Simulation summary

With r2SCAN, we obtain for Cr3Si [Pm-3n] a total magnetic moment per atom of 0.0 μB per atom.
Calculations on Ag1 Ni1 Pt2 [P4/mmm] with optPBE-vdW yield a total magnetic moment per atom of 0.3 μB per atom.
With r2SCAN, we obtain for LaZrGe [I4/mmm] a total magnetic moment per atom of 0.5 μB per atom.
With r2SCAN, we obtain for B3 Ta4 [I41/amd] a total magnetic moment per atom of 0.0 μB per atom.
Calculations on Fe5 Ni6 V1 [C2/m] with r2SCAN yield a total magnetic moment per atom of 1.3 μB per atom.
Calculations on MnFe2Co3 [P4/mmm] (+2.4% biaxial strain in the (110) plane, other dimensions held) with PBEsol yield a total magnetic moment per atom of 2.3 μB per atom.
Calculations on F6 K1 Li2 Mo1 [C2] with r2SCAN+U yield a total magnetic moment per atom of 0.3 μB per atom.
Calculations on Co1 Fe1 Pt1 [Pnma] with LDA (VWN) yield a total magnetic moment per atom of 1.5 μB per atom.
With r2SCAN, we obtain for Cu1 Mn2 Pd6 [P42/mnm] a total magnetic moment per atom of 0.0 μB per atom.
Calculations on Ca2 Fe1 O6 Re1 [P21/c] with r2SCAN+U yield a total magnetic moment per atom of 0.3 μB per atom. When Ca2 Fe1 O6 Re1 (P21/c) is measured, the saturation moment per atom is 0.312 μB (polycrystal, 4 K, extraction magnetometry at 30 T).
With MS1, we obtain for Cl4 O4 Sc1 V3 [Fmm2] a total magnetic moment per atom of 0.5 μB per atom.
Calculations on beryllium telluride (BeTe) [Pnnm] with r2SCAN+rVV10 yield a total magnetic moment per atom of 0.0 μB per atom.
Calculations on the (001) Cr1 Pd4 surface [I4/m] (d_slab = 5.8 Å) with HSEsol (remark: not the ground state) yield a total magnetic moment per atom of 0.7 μB per atom.
With r2SCAN, we obtain for In1 Ni2 Ti2 [P4/mbm] a total magnetic moment per atom of 0.0 μB per atom.
Calculations on CoGa5(BO3)6 [P-1] with r2SCAN yield a total magnetic moment per atom of 0.0 μB per atom.
With mBEEF, we obtain for Cr4 Ir4 Mn1 [Imm2] (remark: not the ground state) a total magnetic moment per atom of 1.2 μB per atom.